DFT results

With r2SCAN meta-GGA, we obtain for Sr2Mg5Ag5 [Pmmm] a bulk modulus of 47 GPa.

Calculations on Zr2NbGa2 [P4/mbm] with r2SCAN meta-GGA yield a d(log moment)/d(log volume) of 6.84 and a bulk modulus under hydrostatic loading of 127 GPa.

Calculations on NiAuIn4 [P4/mmm, no. 123] with r2SCAN meta-GGA yield a density of states at the Fermi level with spin-orbit coupling of 0.35 per eV per atom.

With r²SCAN+rVV10, we obtain for Ba3Pd2Sb3 [Cmcm, no. 63] an interband contribution to ε2 at 0.5 eV of 12, an interband contribution to ε2 at 0.75 eV of 5.6, an interband contribution to ε2 at 1 eV of 5.5, an interband contribution to ε2 at 1.25 eV of 9.3, an interband contribution to ε2 at 1.5 eV of 12 and an interband contribution to ε2 at 2 eV of 12.

Calculations on Ag3SnTe3 [R-3, no. 148] with r²SCAN+rVV10 yield a bulk resistivity times mean free path along the axis where the product is largest of 84.6 ×10⁻¹⁶ Ω m².

With r2SCAN meta-GGA, we obtain for La2RuIr3Ge4 [P-4m2, no. 115] a number of electrons in occupied 5d states per La atom of 2.1, an occupied La 5d band centre relative to EF of -2.90 eV, a number of electrons in occupied 4f states per La atom of 0.2, an occupied La 4f band centre relative to EF of -1.90 eV, a number of electrons in occupied 4d states per Ru atom of 7.5 and an occupied Ru 4d band centre relative to EF of -2.17 eV.

As measured, NaTaO3 (Pnma) has a band gap of 4.0 eV (perovskite, approximate) and a band gap of 4.0 eV (perovskite, powder, diffuse reflectance). With HSE06 hybrid DFT, we obtain for orthorhombic NaTaO3 [Pnma, no. 62] a calculated Eg^dir of 4.21 eV, a calculated band gap including spin-orbit coupling of 4.11 eV and a calculated Eg^dir (with SOC) of 4.11 eV.

Calculations on LaCe2MoN5 [I4/mcm, no. 140] with r2SCAN meta-GGA yield a shortest Mo–N bond length of 1.86 angstrom, a shortest Ce–N bond length of 2.40 angstrom and a shortest La–N bond length of 2.84 angstrom.